Computed values

When a (100)-oriented surface of Cl1 H2 Lu1 O2 [P2_1/m, #11] is calculated with r²SCAN+rVV10, the surface formation energy is 0.52 J m-2.
When C12H8O4 [C2/c, #15] is calculated with HSE06, the computed band-gap energy is 2.98 eV.
We ran AM05 on Sr2Zn2Sb2O [P63/mmc] and found that its me* is 0.23 m_0.
When Au4 Ge1 K4 Sn1 [C2, #5] is calculated with r²SCAN, the formation energy is -0.33 eV atom⁻¹.
We ran r²SCAN+rVV10 on a (331)-oriented surface of Au1 Ba2 Bi1 [Fm-3m, #225] and found that its surface formation energy is 0.60 J m-2.
We ran r²SCAN on Cd1 Mg3 S4 [P-43m, #215] and found that its vibrational free energy at 50 K is 42 meV/atom, its vibrational free energy at 100 K is 39 meV/atom, its vibrational free energy at 200 K is 25 meV/atom, its vibrational free energy at 298 K is 0.0 meV/atom, its vibrational free energy at 600 K is -115 meV/atom and its vibrational free energy at 1000 K is -326 meV/atom.
We ran r²SCAN on Ag2 Li2 S4 Ti1 [I-42m, #121] (+2% strain along [001], no Poisson relaxation) and found that its strong-absorption edge at α = 10 × 10⁴ cm⁻¹ is 2.516 eV, its reflectance at 589 nm is 23.82 %, its refractive index at a wavelength of 589 nm is 2.907, its absorption index k at 589 nm is 0.001, its refractive index at a wavelength of 193 nm is 1.982 and its absorption index k at 193 nm is 1.023.
When Al1 As3 Ga3 N1 [Pmm2, #25] is calculated with PBEsol0, the computed lowest direct bandgap is 1.505 eV.
When Ca1 O6 Sb1 Ta1 [Pna2_1, #33] is calculated with r²SCAN, the formation energy is -2.67 eV atom⁻¹.
We ran r²SCAN on Al1 In1 Mg1 Se4 [I-4, #82] (remark: without LO-TO splitting) and found that its highest-frequency Γ mode without LO–TO splitting is 366 cm-1.
When Br4 Ga1 Np1 [Imma, #74] is calculated with r²SCAN+rVV10, the Np-projected spin moment magnitude from a calculation with spin-orbit coupling is 3.61 μB.
When S2 Se4 Sn2 Zr1 [Cm, #8] is calculated with PET-MAD-S 1.6+D3(BJ) (machine-learned potential) (remark: without LO-TO splitting), the highest-frequency Γ mode without LO–TO splitting is 314 cm-1.
When Ca1 O7 Ti2 Zn2 [Imm2, #44] is calculated with r²SCAN, the energy above hull (E_hull) is 58 meV/atom, the cohesive energy of the solid is 5.62 eV atom⁻¹ and the crystallographic density Dx is 4.45 g/cm^3.
When C_Sn in HfNiSn half-Heusler (optimal growth conditions for forming the defect) is calculated with r²SCAN with HSE06 band edges, the energy of defect formation with the Fermi level at the gap centre is 5.16 eV.
When K1 P1 Rb2 [Fm-3m, #225] is calculated with r²SCAN, the formation energy is -0.23 eV atom⁻¹.
Measurements on O2 W1 (P21/c) find a volume of 11.09 Å³/atom (diffraction). When O2 W1 [C2/c, #15] is calculated with optPBE-vdW, the volume per atom is 11.5 A^3/atom.
We ran r²SCAN+rVV10 on Au1 Sr2 Te1 [Cmcm, #63] and found that its compression modulus is 36 GPa.
We ran r²SCAN on Si [P222_1, #17] and found that its per-atom electron population of the occupied Si(3p) states is 2.8 and its DOS-weighted average of E − E_VBM over occupied Si 3p states is -3.29 eV.
We ran r²SCAN on orthorhombic perovskite BiInO3 [Pna2_1, #33] and found that its Kurtz–Perry effective second-harmonic generation coefficient dKP is 4.62 pm/V, its d_max for E(2ω) ∥ E(ω) is 9.79 pm/V and its Miller coefficient is 0.053 pm/V.
When O6 Ru2 W1 [P2_1/c, #14] is calculated with r²SCAN, the formation energy is -1.60 eV atom⁻¹.
When Cd4HgSTe4 [Cm] is calculated with Stillinger-Weber (force field), the compression modulus is 46 GPa.
We ran LDA on C3 Ga1 V4 [P6_3/mmc, #194] and found that its crystallographic density Dx is 6.49 g/cm^3, its decomposition energy (negative if stable) is -6 meV/atom and its density of states at the Fermi level is 0.31 per eV per atom.
We ran r²SCAN on As1 O1 Ti1 Y1 [P4/nmm, #129] and found that its interband part of Im ε(ω) at a photon energy of 3 eV is 7.1 and its interband part of Im ε(ω) at a photon energy of 5 eV is 8.6.
We ran r²SCAN on Pd4 Ru1 Ti5 [P4/mmm, #123] and found that its saturation magnetisation μ_0M_s is 0.067 T and its DOS spin polarization at EF is 14 %.